Calculated properties

r2SCAN+rVV10 run on rhombohedral Sc₂BiTe (space group R3m) finished: atomic volume = 26 Å³ per atom
r2SCAN+rVV10 run on triclinic C₁₀H₈O₄ (space group P1̄) finished: atomic volume = 10 Å³ per atom [experimental value: volume = 10.34 Å³/atom (173 K, diffraction)]
DFT-r2SCAN run on monoclinic CsRbRu₂O₈ (space group C2/m) finished: atomic volume = 19 Å³ per atom
r2SCAN+rVV10 run on tetradymite-type Sb₂Te₂Se finished: atomic volume = 31 Å³ per atom [experimental value: volume = 30.32 Å³/atom (302 K, diffraction)]
r2SCAN+U run on GaCrTeO6 (space group P42nm) finished: atomic volume = 10 Å³ per atom
DFT-r2SCAN run on tetragonal SrPd₂P₂ (space group I4/mmm) finished: atomic volume = 18 Å³ per atom [experimental value: volume = 17.48 Å³/atom (diffraction)]
DFT-r2SCAN run on hexagonal Sc₆Sn₂As (space group P6̄2m) finished: atomic volume = 22 Å³ per atom
PET-OMat-S (machine-learned potential) run on WNi3 (space group P63/mmc) finished: atomic volume = 12 Å³ per atom